Simulation summary

| compound | symmetry | case | method | remark | result | observed |
|---|---|---|---|---|---|---|
| Sc6FeTe2 | P-62m | neutral Sc vacancy, site 3f at 0.39 0 0, Sc-rich | r²SCAN | - | defect formation energy (no ionic relaxation) 1.56 eV; ΔM_net -2.6 μB | - |
| YAgSeS | #156 | (0001) in-plane biaxial strain of -0.5% | r²SCAN | - | strain perpendicular to the (0001) plane 0.481 % | - |
| CaMg2Au4Zn | R-3m | - | r²SCAN | - | mean imaginary part of the interband dielectric function from 800 to 2500 nm 45 | - |
| MgS(100) [Fm-3m] on a GdNbO4(010) [C2/c] substrate | - | - | r²SCAN+rVV10 with HSE06 band edges | 4f levels left out | ΔE_v (MgS relative to GdNbO4) 2.57 eV; ΔE_c (MgS relative to GdNbO4) 1.21 eV | - |
| C8H12CdN6S4 | #14 | - | r²SCAN+rVV10 | - | ΔE(VB1–VB2) 0.00 eV | - |
| a-SiCaOxNy (Si:Ca = 63:37, O:N = 52:48) | - | - | r²SCAN+rVV10 | a learned potential made the glass; this method failed its lab check; its conductivities tend to be low | thermal conductivity at 100 K from Allen-Feldman theory 0.447 W/mK; thermal conductivity at 150 K from Allen-Feldman theory 0.637 W/mK; thermal conductivity at 200 K from Allen-Feldman theory 0.767 W/mK; thermal conductivity at 250 K from Allen-Feldman theory 0.859 W/mK; thermal conductivity at 400 K from Allen-Feldman theory 1.01 W/mK; thermal conductivity at 500 K from Allen-Feldman theory 1.07 W/mK | - |
| tetragonal Bi2Pd | - | - | r²SCAN-L | - | average volume per atom 25.5 Å^3/atom | volume = 24.46 Å³/atom (diffraction) |
| Y3GaN2 | P63/mmc | - | r²SCAN | - | elastic modulus c11 217 GPa; elastic modulus c12 67.1 GPa; elastic modulus c13 60.7 GPa; elastic modulus c33 207 GPa; elastic modulus c44 73.3 GPa | - |
| CuAl2(P2O7)2 | #14 | - | r²SCAN | - | elastic modulus c46 12.0 GPa | - |
| alpha-Y | - | - | LAK | - | elastic constant C33 96.5 GPa; elastic constant C44 27.6 GPa; elastic constant C66 26.3 GPa | C33 = 77 GPa, C44 = 24.31 GPa (hcp, single crystal, 300 K, adiabatic), C66 = 24.7 GPa (hexagonal, single crystal, 298 K) |
| Ba2Ga2SiO7 | #4 | hole-type charge carriers | r²SCAN with spin–orbit coupling | The holes are so heavy that they may hop rather than move in bands, which the calculation assumes | S at carrier concentration 1e+18 cm⁻³ and T = 300 K 749 μV/K; S at carrier concentration 1e+19 cm⁻³ and T = 300 K 550 μV/K; S at carrier concentration 1e+20 cm⁻³ and T = 300 K 351 μV/K; S at carrier concentration 1e+21 cm⁻³ and T = 300 K 144 μV/K | - |
| TaAu | #129 | - | r²SCAN | - | formation energy from the elements -0.08 eV/atom | - |